PBEsol+DMFT gives the molybdenum ruthenium silicide MoRuSi in P-6m2 a Sommerfeld constant of 3.483 mJ/(mol K²).
PBEsol+DMFT predicts that LaRh2O6 in P-31m (+1.2% biaxial strain in the (10-10) plane) has a Sommerfeld constant of 60.435 mJ/(mol K²).
PBEsol+DMFT gives the ruthenium germanide Ru<sub>2</sub>Ge in P6<sub>3</sub>/mmc (on the lattice of Co2Ge) a Sommerfeld constant of 9.342 mJ/(mol K²).
r2SCAN gives Ca8Pd2Al in C2/m a formation energy relative to the convex hull of 69 meV atom⁻¹, a cohesive energy (E<sub>coh</sub>) of 2.89 eV per atom, a Fermi-level density of states of 0.59 per eV per atom, an unrenormalized Sommerfeld coefficient γ<sub>0</sub> of 15.3 mJ/(mol K²) and a D<sub>calc</sub> of 2.72 g cm⁻³.
r2SCAN gives La<sub>6</sub>CoIrPt<sub>2</sub> intermetallic in R3 a formation energy relative to the convex hull of 100 meV atom⁻¹, a cohesive energy (E<sub>coh</sub>) of 5.33 eV per atom, a Fermi-level density of states of 0.69 per eV per atom, an unrenormalized Sommerfeld coefficient γ<sub>0</sub> of 16.3 mJ/(mol K²), a D<sub>calc</sub> of 8.03 g cm⁻³ and a formation energy with SOC of -0.629 eV per atom.
PBEsol gives α-MgSO<sub>4</sub> a lowest Γ-point phonon frequency excluding acoustic modes (imaginary reported as negative) of 144.9 cm⁻¹, a directionally averaged linear coefficient of thermal expansion (CTE) at 300 K of 13.27 ppm/K, a Gruneisen gamma at 300 K of 1.098, a constant-pressure heat capacity at 300 K of 97.68 J/(mol K) and a S(298.15 K) of 91.14 J/(mol K). In the lab, it shows a linear thermal expansion coefficient of 12.5 10⁻⁶/K (300 K, neutron powder diffraction). In the lab, MgSO4 (orthorhombic) shows a standard entropy of 91.6 J/(mol K) (298 K). In the lab, MgSO4 (phase not stated) shows a heat capacity of 96.5 J/(mol K) (298 K).
PBEsol+DMFT gives the manganese copper sulfide MnCu<sub>4</sub>S<sub>5</sub> in I-4 (-1% biaxial strain in the (001) plane) a Sommerfeld constant of 21.40 mJ/(mol K²).
PBEsol+DMFT gives Ti2ON in P4/mmm a Sommerfeld constant of 6.936 mJ/(mol K²).
PBEsol+DMFT predicts that Co<sub>5</sub>AlCu intermetallic in I4mm (-0.8% biaxial strain in the (001) plane) has a Sommerfeld constant of 66.507 mJ/(mol K²).
PBEsol+DMFT gives Hf<sub>4</sub>CoPd intermetallic in P4/mmm a Sommerfeld constant of 17.916 mJ/(mol K²).
r2SCAN+rVV10 gives ordered SnSe<sub>0.5</sub>S<sub>0.5</sub> in R3m a formation energy relative to the convex hull of 107 meV atom⁻¹, a cohesive energy (E<sub>coh</sub>) of 3.57 eV per atom, a Fermi-level density of states of 0.03 per eV per atom, an unrenormalized Sommerfeld coefficient γ<sub>0</sub> of 0.16 mJ/(mol K²), a D<sub>calc</sub> of 5.19 g cm⁻³ and a formation energy with SOC of -0.384 eV per atom.
r2SCAN predicts that La<sub>5</sub>Rh<sub>2</sub>Bi intermetallic in I4/mcm has a formation energy relative to the convex hull of 40 meV atom⁻¹, a cohesive energy (E<sub>coh</sub>) of 4.87 eV per atom, a Fermi-level density of states of 0.74 per eV per atom, an unrenormalized Sommerfeld coefficient γ<sub>0</sub> of 14.00 mJ/(mol K²), a D<sub>calc</sub> of 7.77 g cm⁻³ and a formation energy with SOC of -0.757 eV per atom.
r2SCAN predicts that Ta<sub>2</sub>VRh intermetallic in P4/mmm has a formation energy relative to the convex hull of 36 meV atom⁻¹, a cohesive energy (E<sub>coh</sub>) of 6.84 eV per atom, a Fermi-level density of states of 0.78 per eV per atom, an unrenormalized Sommerfeld coefficient γ<sub>0</sub> of 7.36 mJ/(mol K²), a D<sub>calc</sub> of 13.68 g cm⁻³ and a formation energy with SOC of -0.337 eV per atom.
r2SCAN gives the lanthanum tungsten silicide La<sub>2</sub>W<sub>3</sub>Si<sub>4</sub> in P2<sub>1</sub>/c a formation energy relative to the convex hull of 143 meV atom⁻¹, a cohesive energy (E<sub>coh</sub>) of 5.94 eV per atom, a Fermi-level density of states of 0.37 per eV per atom, an unrenormalized Sommerfeld coefficient γ<sub>0</sub> of 7.74 mJ/(mol K²), a D<sub>calc</sub> of 9.61 g cm⁻³ and a formation energy with SOC of -0.327 eV per atom.
PBEsol+DMFT predicts that Ni<sub>2</sub>AgCu<sub>5</sub> intermetallic in C2/m has a Sommerfeld constant of 18.248 mJ/(mol K²).
a learned potential, harmonic, at constant volume, without any electrons' part, on a structure that the potential relaxed and DFT didn't gives the yttrium chromium tungsten oxide YCrWO<sub>6</sub> in P312 a lattice specific heat C<sub>v</sub> at 298 K (harmonic phonons, ML potential) of 164.7 J/(mol K).
r2SCAN predicts that BaPt in P63/mmc has a heat capacity C<sub>v</sub> at 50 K of 33.0 J/(mol K), a heat capacity C<sub>v</sub> at 100 K of 44.4 J/(mol K), a heat capacity C<sub>v</sub> at 200 K of 48.4 J/(mol K), a heat capacity C<sub>v</sub> at 298 K of 49.2 J/(mol K), a heat capacity C<sub>v</sub> at 600 K of 49.8 J/(mol K) and a heat capacity C<sub>v</sub> at 1000 K of 49.8 J/(mol K).
r2SCAN, harmonic predicts that LaNi2Ge2 in I4/mmm has a r2SCAN first phonon gap ω<sub>top</sub>/ω<sub>bottom</sub> (no gap = 1) of 1, a r2SCAN-calculated energy of zero-point motion of 27.5 meV atom⁻¹ and a vib. entropy (298 K, r2SCAN) of 185.0 J/(mol K).
PBEsol+DMFT predicts that TiFe<sub>6</sub>Ge<sub>4</sub>Si<sub>2</sub> in P6/mmm (+3% uniaxial strain along [1-100]) has a Sommerfeld constant of 129.73 mJ/(mol K²).
PET-MAD, harmonic, on a structure that the potential relaxed and DFT didn't gives the lutetium nickel oxide Lu<sub>2</sub>NiO<sub>5</sub> in C2/m a MLIP ratio of the top to the bottom of the first phonon gap (1 if gapless) of 1, a MLIP zero-point energy E<sub>ZPE</sub> of 66.6 meV atom⁻¹ and a vibrational contribution to the entropy at T = 298 K (ML potential) of 150.4 J/(mol K).
r2SCAN predicts that La2IrPdCu in P4/nmm has a formation energy relative to the convex hull of 88 meV atom⁻¹, a cohesive energy (E<sub>coh</sub>) of 5.20 eV per atom, a Fermi-level density of states of 0.35 per eV per atom, an unrenormalized Sommerfeld coefficient γ<sub>0</sub> of 4.15 mJ/(mol K²), a D<sub>calc</sub> of 9.15 g cm⁻³ and a formation energy with SOC of -0.574 eV per atom.
r2SCAN predicts that Cu5Sn4 with Ga on 1 of 12 Sn sites has a volume change on formation from the elements of -6.13 %, a formation enthalpy ΔH<sub>f</sub> of -0.0354 eV/atom and a reaction energy for formation from competing phases of 0.0209 eV/atom.
r2SCAN gives the calcium manganese nitride CaMnN<sub>3</sub> in Cmcm a formation energy relative to the convex hull of 159 meV atom⁻¹, a cohesive energy (E<sub>coh</sub>) of 4.49 eV per atom, a Fermi-level density of states of 0.29 per eV per atom, an unrenormalized Sommerfeld coefficient γ<sub>0</sub> of 3.40 mJ/(mol K²) and a D<sub>calc</sub> of 3.61 g cm⁻³.
PBEsol+DMFT predicts that Ni<sub>3</sub>Sn intermetallic in P6<sub>3</sub>/mmc has a Sommerfeld constant of 6.880 mJ/(mol K²). In experiments on Ni3Sn (P63/mmc), the Sommerfeld coefficient is 9 mJ/(mol K²) (from the heat capacity, on a polycrystal).
PBEsol+DMFT gives Ca<sub>2</sub>MgRu<sub>2</sub> intermetallic in Immm a Sommerfeld constant of 4.595 mJ/(mol K²).
r2SCAN+DMFT at 600 K with a fixed double counting gives MgCoZn in P4122 (double counting: fixed, bands: r2scan, kelvin: 600) a proportion of states on the magnetic ions at the poorer edge of the DMFT band gap, defined as 0 if the gap is absent or set by a broad band of 0.00 % and an electronic heat capacity coefficient by DMFT of 8.1 mJ/(mol K²).
r2SCAN+U gives Ag3Ni2RhO6 in C2/m a formation energy relative to the convex hull of 91 meV atom⁻¹, a Fermi-level density of states of 0.34 per eV per atom, an unrenormalized Sommerfeld coefficient γ<sub>0</sub> of 9.6 mJ/(mol K²) and a D<sub>calc</sub> of 7.82 g cm⁻³.
PBEsol gives Hf3ZrO in Pm-3m a lowest Γ-point phonon frequency excluding acoustic modes (imaginary reported as negative) of 114.3 cm⁻¹, a directionally averaged linear coefficient of thermal expansion (CTE) at 300 K of 6.896 ppm/K, a Gruneisen gamma at 300 K of 1.393, a constant-pressure heat capacity at 300 K of 116.80 J/(mol K) and a S(298.15 K) of 171.70 J/(mol K).
r2SCAN predicts that Ni4SnSb12 in Im-3 has a formation energy relative to the convex hull of 73 meV atom⁻¹, a cohesive energy (E<sub>coh</sub>) of 3.15 eV per atom, a Fermi-level density of states of 0.55 per eV per atom, an unrenormalized Sommerfeld coefficient γ<sub>0</sub> of 22.1 mJ/(mol K²), a D<sub>calc</sub> of 7.62 g cm⁻³ and a formation energy with SOC of -0.062 eV per atom.
r2SCAN predicts that Hf6MoPt in I4/mmm has a formation energy relative to the convex hull of 83 meV atom⁻¹, a cohesive energy (E<sub>coh</sub>) of 6.46 eV per atom, a Fermi-level density of states of 1.04 per eV per atom, an unrenormalized Sommerfeld coefficient γ<sub>0</sub> of 19.52 mJ/(mol K²), a D<sub>calc</sub> of 14.1 g cm⁻³ and a formation energy with SOC of -0.275 eV per atom.
r2SCAN predicts that the lanthanum iridium zinc arsenide La<sub>2</sub>Ir<sub>4</sub>ZnAs<sub>3</sub> in P-4m2 has a formation energy relative to the convex hull of 29 meV atom⁻¹, a cohesive energy (E<sub>coh</sub>) of 5.48 eV per atom, a Fermi-level density of states of 0.41 per eV per atom, an unrenormalized Sommerfeld coefficient γ<sub>0</sub> of 9.5 mJ/(mol K²), a D<sub>calc</sub> of 12.02 g cm⁻³ and a formation energy with SOC of -0.822 eV per atom.
r2SCAN gives Mg<sub>3</sub>BN<sub>3</sub> in P4/mmm a lowest Γ-point phonon frequency excluding acoustic modes (imaginary reported as negative) of 152.3 cm⁻¹, a directionally averaged linear coefficient of thermal expansion (CTE) at 300 K of 11.18 ppm/K, a CTE perpendicular to c at 300 K of 13.82 ppm/K, an α<sub>c</sub> at 300 K of 5.891 ppm/K, a Gruneisen gamma at 300 K of 1.562 and a constant-pressure heat capacity at 300 K of 123.55 J/(mol K).